First-principles data

crystal; space group; case; measured; functional; remark; highest zone-center phonon [cm-1]
BaZn2InSn; I-4m2; -; -; PET-MAD-S 1.6 (machine-learned potential); without LO-TO splitting; 177
Ca2NBr; R3m; -; -; DFT (PBEsol); without LO-TO splitting; 418
Ba2AgF6; Cmce; -; -; r2SCAN meta-GGA; "has imaginary modes; without LO-TO splitting"; 464
orthorhombic Cu8GeS6; -; -; -; r2SCAN meta-GGA; without LO-TO splitting; 460
indium sulphide (In2S3); R-3c; +3% shear strain between [0001] and [1-100]; unstrained In2S3 (beta, I41/amd): highest zone-centre phonon = 368 cm⁻¹ (300 K, Raman); r2SCAN meta-GGA; without LO-TO splitting; 349
HfSeCl2; R3m; -; -; MACE-MPA-0 (machine-learned potential); without LO-TO splitting; 320
FrInO2; I-42d; -; -; PET-MAD-S 1.6+D3(BJ) (machine-learned potential); without LO-TO splitting; 666
Cs5CuSbAs; R3m; -; -; r2SCAN meta-GGA; without LO-TO splitting; 258
Ba2SrIn2O6; I4/mmm; -; -; r2SCAN meta-GGA; without LO-TO splitting; 567
Si2GeGa; Cm; -; -; PET-OMAD-S (machine-learned potential); "doubtful: it relaxed to a cell whose proportions differ from the given one's by over 8%; without LO-TO splitting"; 403
SrMg4Sc; F-43m; +2.4% uniaxial strain along [110], other dimensions held; -; PET-OMat-S (machine-learned potential); without LO-TO splitting; 298
CsRbAuBi; Ama2; on the lattice of CsKAuBi; -; DFT (PBEsol); without LO-TO splitting; 153
indium monobismuthide (InBi); I4/m; -; -; r2SCAN meta-GGA; without LO-TO splitting; 98
Ti3SiN4; Pm-3m; -; -; r2SCAN meta-GGA; "has imaginary modes; without LO-TO splitting"; 569
cubic stannic oxide; Pa-3; +0.5% uniaxial strain along [111]; unstrained SnO2 (P42/mnm): highest zone-centre phonon = 781 cm⁻¹ (Raman); DFT (PBEsol); without LO-TO splitting; 629
Sn3SiGe4; Cm; +3% uniaxial strain along [001]; -; r2SCAN meta-GGA; without LO-TO splitting; 339
La2O2(O2); Immm; -; -; r2SCAN meta-GGA; without LO-TO splitting; 868
Sc3Au2Cu; P4/mmm; -; -; DFT (PBEsol); without LO-TO splitting; 229
Sn3S2Se4; P-3m1; +4.5% biaxial strain in the (0001) plane; -; PET-OMAD-S+D3(BJ) (machine-learned potential); "doubtful: it relaxed to a cell whose proportions differ from the given one's by over 8%; without LO-TO splitting"; 276
Sn2(PO4)2(SO4); Cc; -; -; r2SCAN meta-GGA; "has imaginary modes; without LO-TO splitting"; 1256
Sc4IrZn3; P4/mmm; -; -; PET-OMat-S (machine-learned potential); without LO-TO splitting; 250
RbCrS2; R3m; +2% biaxial strain in the (10-10) plane; -; HSE06 hybrid DFT; without LO-TO splitting; 341
K2Li2SeTe; P4mm; -; -; PET-OMat-S (machine-learned potential); without LO-TO splitting; 337
PtSnTe3S; P3m1; +1% uniaxial strain along [11-20]; -; rVV10; without LO-TO splitting; 207